Simulation summary

At the PBEsol level, CdS2Zn (space group P6_3mc) (remark: doubtful) shows an εs of 9.5. According to LDA, a two-dimensional crystal of CdI2-type O2Pt (3-layer slab) has a calculated min. direct gap of 1.921 eV. At the r2SCAN+rVV10 level, Rb2MgSiSe4 (space group I-42m) shows a theoretical density of 4.00 g cm⁻³ and a cohesive energy of 3.60 eV atom⁻¹. As measured, CdF2 (Fm-3m) has a thermal conductivity of 4.4 W/(m K) (300 K, steady-state longitudinal heat flow). According to PBEsol, cubic CdF2 has a lowest ω_opt(Γ) (< 0 if imaginary) of 218.0 cm^-1, a directionally averaged lattice thermal conductivity κL at room temperature of 3.784 W/mK and an isotropic average of the lattice thermal conductivity tensor at room temperature in the absence of isotopic disorder of 3.792 W/mK. At the r2SCAN level, FeO4Sb (space group Cmmm) shows an electron DOS mass of 1.289 m_e, an electron effective mass in the lightest direction of 0.935 m_e, a m*e along the heaviest axis of 1.925 m_e, an energy separation to the next conduction band at the CBM of 0.54 eV, a valence-band DOS effective mass of 2.948 m_e and a minimum eigenvalue of the hole effective-mass tensor of 1.25 m_e. Measurements on AgInO2 (R-3m) find a band gap of 2.0 eV. At the vdW-DF-cx level, delafossite AgInO2 (space group R-3m) shows a calculated E_gap of 0.36 eV. At the PBE level, Fe4ScTi (space group P-3m1) shows a maximum local magnetic moment of 1.81 Bohr magnetons, a saturation magnetic polarisation Js of 0.79 T, an absolute value of the spin polarization at EF of 20 % and an energy by which FM order is favored over the best competing order of 30 meV per magnetic atom. According to r2SCAN+rVV10, ScBiPo3 (space group C2/m) has a volume of 34.9 Å3/atom.